Simulation summary

We ran r2SCAN+rVV10 on C$_{12}$H$_{12}$I$_{3}$N$_{2}$Sb (P$\bar{1}$) and found that its V/N is 14 Å^3/atom.
We ran r²SCAN on Rb$_{2}$RuO$_{2}$F$_{4}$ (C2/m) and found that its V/N is 16 Å^3/atom.
We ran r²SCAN on K2NaCuF6 (Fm-3m) and found that its V/N is 14 Å^3/atom.
When LaHfIn$_{6}$ (P4/mmm) is calculated with r²SCAN, the V/N is 25 Å^3/atom.
We ran SevenNet-0+D3(BJ) (machine-learned potential) on ordered In$_{0.75}$Ga$_{0.25}$Se$_{0.75}$S$_{0.25}$ (Cm) (ε_[001] = +0.5%, uniaxial) and found that its V/N is 28 Å^3/atom.
When Rb$_{3}$BiO$_{3}$ (P2$_{1}$3) is calculated with r2SCAN+rVV10, the V/N is 23 Å^3/atom.
We ran r²SCAN on IrCo$_{2}$PtSi$_{4}$ (Pmmm) and found that its V/N is 12 Å^3/atom.
We ran PBEsol on rock salt cadmium(II) telluride (-1.5% equibiaxial strain in (110)) and found that its V/N is 27 Å^3/atom. In experiments on unstrained CdTe (F-43m), the volume is 34.01 Å³/atom (diffraction).
We ran r2SCAN+rVV10 on AsP$_{3}$ (Pm) and found that its V/N is 21 Å^3/atom.
When ordered AlP$_{0.75}$Sb$_{0.25}$ (Amm2) (ε_[100] = -3.6%, uniaxial) is calculated with GFN1-xTB (tight binding), the V/N is 22 Å^3/atom.
When ordered Ga$_{0.75}$Al$_{0.25}$N (P3m1) (-1.2% equibiaxial strain in (0001)) is calculated with vdW-DF3-opt2, the V/N is 11 Å^3/atom.
We ran r2SCAN+rVV10 on TiPt5 (Cmmm) and found that its V/N is 15 Å^3/atom.
When Ag2HgGeSe3Te (Cm) is calculated with optPBE-vdW, the V/N is 29 Å^3/atom.
We ran r²SCAN on RbVBr$_{3}$ (P6$_{3}$/mmc) and found that its V/N is 31 Å^3/atom. Measurements on it find a volume of 29.85 Å³/atom (diffraction).
When Ba$_{3}$Cu$_{4}$Si$_{2}$ (C2/m) is calculated with r²SCAN, the V/N is 24 Å^3/atom.
We ran r2SCAN+U on AgFe(SO$_{4}$)$_{2}$ (C2/m) and found that its V/N is 13 Å^3/atom.
We ran r²SCAN on Tm$_{4}$S$_{3}$ (Cmmm) and found that its V/N is 22 Å^3/atom.
When Hf3ZrC2Se2 (P3m1) is calculated with r²SCAN, the V/N is 16 Å^3/atom.
We ran r2SCAN+rVV10 on ordered Mg$_{0.6}$Hg$_{0.4}$Se (I$\bar{4}$m2) and found that its V/N is 27 Å^3/atom.
When Zr$_{4}$WC$_{5}$ (R$\bar{3}$m) is calculated with r²SCAN, the V/N is 12 Å^3/atom.
We ran SevenNet-l3i5 (machine-learned potential) on Mn$_{3}$AlB$_{4}$ (Pmmm) (+1% equibiaxial strain in (001)) (remark: doubtful: it relaxed to a cell whose proportions differ from the given one's by over 8%) and found that its V/N is 9 Å^3/atom.
When Cu3S2 (R32) is calculated with HSE06, the V/N is 16 Å^3/atom.
We ran PET-MAD-S 1.6 (machine-learned potential) on cubic titanium(IV) carbide (ε_[001] = +1.5%, uniaxial) and found that its V/N is 10 Å^3/atom. When unstrained TiC (Fm-3m) is measured, the volume is 10.13 Å³/atom (diffraction).
When HfNbCoSi$_{2}$ (C2/m) (-1.5% equibiaxial strain in (010)) is calculated with PET-OMat-S (machine-learned potential), the V/N is 15 Å^3/atom.
We ran r²SCAN on PuSi$_{2}$ (plutonium disilicide) (Cmmm) and found that its V/N is 19 Å^3/atom. Experiment gives PuSi2 (I41/amd) a volume of 17.99 Å³/atom (diffraction).
We ran r²SCAN on BaPu$_{2}$O$_{6}$ (P$\bar{3}$1m) and found that its V/N is 18 Å^3/atom.
When Ba$_{5}$Cr$_{5}$O$_{14}$ (C2/m) is calculated with r2SCAN+U, the V/N is 14 Å^3/atom.
We ran r2SCAN+rVV10 on Cs$_{2}$NaRuCl$_{6}$ (P$\bar{3}$m1) and found that its V/N is 28 Å^3/atom.
When Ce$_{2}$Ni$_{3}$Ru$_{3}$B$_{4}$ (P2/m) is calculated with r²SCAN, the V/N is 12 Å^3/atom.
When RhTi4Te10 (C2/m) is calculated with r2SCAN+rVV10, the V/N is 27 Å^3/atom.
We ran MACE-MPA-0+D3(BJ) (machine-learned potential) on ordered Sn$_{0.5}$Ge$_{0.5}$ (P3m1) (+0.75% equibiaxial strain in (11$\bar{2}$0)) and found that its V/N is 28 Å^3/atom.
When MgO (magnesium monoxide) (F$\bar{4}$3m) is calculated with PBEsol, the V/N is 12 Å^3/atom. When MgO (Fm-3m) is measured, the volume is 9.34 Å³/atom (diffraction).